First-principles data

formula & symmetry & theory & remark & highest zone-center phonon frequency [cm-1] & measured \\
\hline
antimony selenide & R-3c, no. 167 & r2SCAN+rVV10 & has imaginary modes; without LO-TO splitting & 195 & Sb2Se3 (orthorhombic Pbnm, Pnma): highest zone-centre phonon = 213.3 cm⁻¹ (single crystal, Raman spectroscopy) \\
BiVO3 & R3c, no. 161 & PET-OMat-S (machine-learned potential) & without LO-TO splitting & 637 & - \\
LaFe2Sn & P6_3/mmc, no. 194 & MACE-MPA-0 (machine-learned potential) & without LO-TO splitting & 225 & - \\
InAsO3 & R3m, no. 160 & GGA-PBEsol & without LO-TO splitting & 733 & - \\